With GGA-PBEsol, we obtain for MgGeP2 (space group R-3m) a heat of formation of -0.14 eV per atom.
Calculations on a two-dimensional crystal of WS₂ (tungsten disulphide) (space group P6₃/mmc) (1L) with DFT-LDA yield a reciprocal of the direction-averaged inverse hole effective mass of 0.417 m₀.
Calculations on CdCl2-type cadmium(II) bromide (space group R3̄m) (under biaxial strain of +2.4% in the (0001) plane, other dimensions fixed) with HSE06@PBE yield a theoretical minimum direct band gap of 3.752 eV. In the lab, unstrained CdBr2 (R-3m) shows a band gap of 4.5 eV.
With SCAN, we obtain for a (110) film of SrS (about 8 Å thick, with Sn for the outermost Sr) an ionization potential (IP) of 5.40 eV.
With r²SCAN, we obtain for HgNZr₃ (space group Pm3̄m) a total magnetic moment per atom of 0.11 Bohr magnetons per atom.
With r²SCAN, we obtain for OPYZn (space group R3̄m) a crystallographic density Dx of 5.09 g/cc, a decomposition energy (negative if stable) of -39 meV per atom and a cohesive energy per atom of 5.04 eV per atom.
With r²SCAN, we obtain for antifluorite dimagnesium silicide ((110)-plane biaxial strain: -0.5%) a crystallographic density Dx of 2.027 g/cc, a mean nearest-neighbour distance of 2.727 angstrom, a minimum distance from Mg to its nearest neighbors of 2.727 angstrom, a largest Mg–ligand distance in the first coordination shell of 2.738 angstrom and an εzz (z normal to the (110) plane) of 0.194 %. Experiment gives unstrained Mg2Si (antifluorite, Fm-3m) a density of 2 g/cm³.
Calculations on HfTi2C3 (space group P-3m1) with GGA-PBEsol yield a lowest optical-branch frequency at the BZ center (negative for an imaginary mode) of 167.7 cm^-1, a basal-plane ρe-ph at 300 K of 14.50 μΩ cm, a phonon-limited resistivity along the c axis at 300 K of 12.94 μΩ cm, an electron-phonon coupling strength λ of 0.206 and a conduction-electron mean free path at 300 K of 20.27 nm.
With rev-vdW-DF2, we obtain for a sheet of BaPbSn2F8 (space group C2/m) (2 layers) a cleaving energy of 0.35 J m⁻².
Calculations on Cu₂MgS₂ (space group I4/mmm) with PET-OMat-S (machine-learned potential) yield a heat of formation of -0.39 eV per atom.
With GGA-PBE, we obtain for NaLaTi2O6 (space group Imma) a heat of formation of -2.72 eV per atom.
Calculations on AlF₆Sc (space group R3̄) with HSE yield a theoretical smallest direct gap of 9.41 eV.
With GGA-PBE, we obtain for PbI₂ (lead diiodide) (space group Cmce) an average volume per atom of 50.5 Å^3/atom. Measurements on PbI2 (R-3m) find a volume of 41.84 Å³/atom (diffraction).
Calculations on Li₂MnTl (space group Fm3̄m) with r²SCAN yield a total magnetic moment per atom of 1.05 Bohr magnetons per atom.
With r²SCAN, we obtain for IrPb₆Sr₂ (space group Fm3̄m) a crystallographic density Dx of 9.74 g/cc, a cohesive energy per atom of 3.32 eV per atom and a N(EF) of 0.798 per eV per atom.
Calculations on CuCo3S4 (space group I-42m) (double counting: fixed, kelvin: 600) with PBEsol+DMFT at 600 K with a fixed double counting yield a magnetic-ion character at the poorer band edge in DMFT, set to 0 if gapless or if a wide band determines the gap of 0.0 % and an average long-lived magnetic moment of the Co atoms from DMFT of 1.4 μB.
Calculations on half-Heusler NiSbSc (space group F4̄3m) with GGA-PBEsol yield a lattice parameter a of 6.037 angstrom, a crystallographic density Dx of 6.806 g/cc and a mean nearest-neighbour distance of 2.614 angstrom. Experimentally, it has a = 6.07 Å (X-ray diffraction).
Calculations on BaRe2O8 (space group I4/m) with r²SCAN yield a static εr of 4.5.
With r²SCAN+rVV10, we obtain for MgPRb (space group P4/nmm) a crystallographic density Dx of 2.97 g/cc, a decomposition energy (negative if stable) of -118 meV per atom and a cohesive energy per atom of 2.86 eV per atom.
With r²SCAN with spin-orbit coupling, we obtain for SbBr₃ (antimony(III) bromide) (space group P6₃/mmc) a VBM spin splitting (r2SCAN) of 0.000 meV, a valence-band-edge Rashba constant calculated with r²SCAN of 0.00 eV Å, a r²SCAN spin-splitting energy ΔE at the CBM of 0.000 meV, a CBM Rashba splitting parameter calculated with r²SCAN of 0.00 eV Å and a valence-band-edge valley splitting calculated with r²SCAN of 0.000 meV.
Calculations on hexagonal Ge2Sb2Te5 (space group P-3m1) with GGA-PBEsol yield a theoretical bandgap energy of 0.29 eV. As measured, it has an optical gap of 0.5 eV (hexagonal).
With r²SCAN, we obtain for UAl3Si (space group Cmmm) an average volume per atom of 18.0 Å^3/atom.
With r²SCAN, we obtain for CeIr2 (space group Fd-3m) a total magnetic moment per atom of 0.13 Bohr magnetons per atom.
Calculations on Au₂Cl₃I (space group Cc) with r²SCAN yield a crystallographic density Dx of 5.29 g/cc and a cohesive energy per atom of 2.32 eV per atom.
Calculations on SiO2 (space group P6422) with MACE-MPA-0+D3(BJ) (machine-learned potential) yield an average volume per atom of 13.8 Å^3/atom. As measured, it has a volume of 13.23 Å³/atom (diffraction).
Calculations on the (100) surface of Ru2CoAl3 (space group Cmmm) (8.3 Å film) with rev-vdW-DF2 yield a work function Φ of 4.94 eV.
Calculations on NiBe9 (space group R3m) with r²SCAN yield a K0 of 136 GPa.
Calculations on half-Heusler NiSbY (P = 3 GPa) with PET-MAD-S 1.6 (machine-learned potential) yield a directionally averaged lattice thermal conductivity κL at 300 K of 8.691 W/mK and a lattice thermal conductivity (κxx + κyy + κzz)/3 at 300 K with one isotope per element of 8.918 W/mK. In experiments on NiSbY (F-43m) at ambient pressure, the thermal conductivity is 2.3 W/(m K) (300 K, lattice part).
With GGA-PBEsol, we obtain for B3 zinc(II) oxide ((001)-plane biaxial strain: -0.75%) a crystallographic density Dx of 5.726 g/cc, a mean nearest-neighbour distance of 1.972 angstrom, a minimum distance from O to its nearest neighbors of 1.972 angstrom, a largest O–ligand distance in the first coordination shell of 1.972 angstrom and an εzz (z normal to the (001) plane) of 1.153 %. Experiment gives unstrained ZnO (zincite, P63mc) a density of 5.675 g/cm³ (at STP).
Calculations on P-doped AlN with VASP (PBE+U) yield a defect level position above Ev of 0.5147 eV, a hole capture barrier ΔEb of 0.0217 eV, a temperature of the DLTS peak of 256 K and a radiative capture coefficient Cn of 5.82 10⁻¹³ cm³/s.
With r²SCAN+rVV10, we obtain for CdS₄Zn₃ (space group P4̄3m) a heat of formation of -0.91 eV per atom.
Calculations on cubic gallium(III) antimonide with GGA-PBE yield an average volume per atom of 30.0 Å^3/atom.